Computed values

Rh4Pt2P in P4/mmm by r²SCAN -> magnetic moment 0.00 μB per atom
L12 ScAl₃, under an applied pressure of 5 GPa by r²SCAN -> atomic volume 16.3 A^3/atom
tetragonal Rb₂Cd₃SnBi₄ in P-4m2 by r2SCAN+rVV10 -> calculated density 7.13 g/cm³, signed distance to the hull of all other phases (positive above) 29 meV/atom, cohesive energy Ec 2.17 eV per atom, DOS at EF 0.37 per eV per atom
AgO in P42/mmc by MACE-MPA-0 (machine-learned potential) -> ΔEf -0.23 eV per atom; vs lab value: Ag2O2 (P21/c): formation enthalpy -24.3 kJ/mol (single crystal, 298 K)
hexagonal KAs₄O₆Br in P6/mmm by LDA -> atomic volume 16.9 A^3/atom; vs lab value: volume 17.91 Å³/atom (diffraction)
rhombohedral Sr₂CrRuO₆ in R-3 by r²SCAN -> largest atom-resolved magnetic moment 2.39 Bohr magnetons, spontaneous magnetization 0.59 T
SrAgP in P63/mmc by r²SCAN -> calculated density 5.38 g/cm³, signed distance to the hull of all other phases (positive above) -56 meV/atom, cohesive energy Ec 3.57 eV per atom
Ta2MoCN2 in Amm2 by PBE -> theoretical VBM–CBM gap 0.00 eV
monoclinic CrPSe₃ in C2/m by r2SCAN+rVV10 -> theoretical VBM–CBM gap 0.00 eV
hexagonal Ti₃Fe₃GeAs₂ in P-62m by the learned potential PET-OMATPES, at its own relaxed structure and not DFT's -> volume V after geometry optimisation with a machine-learned force field 13.85 A^3/atom, formation energy ΔEf with structures relaxed and evaluated by a machine-learned interatomic potential -0.608 eV per atom, energy relative to competing phases from a machine-learning potential at its own optimized geometries 22 meV/atom
trigonal BaI₂ in P-3m1, treated as non-magnetic by r2SCAN+rVV10 -> calculated density 4.23 g/cm³, cohesive energy Ec 3.70 eV per atom; vs lab value: BaI2 (Pnma): cohesive energy 236.3 kcal/mol; BaI2 (orthorhombic, Pnma): density 5.15 g/cm³ (298 K)
InAlN2 in P3m1 by HSE06@PBE -> theoretical VBM–CBM gap 2.05 eV; vs lab value: Al0.5In0.5N (alloy, wurtzite, P63mc): optical gap 2.56 eV (film, sputtered on sapphire, degenerate n-type 10^20-10^21 cm-3, Burstein-Moss shifted)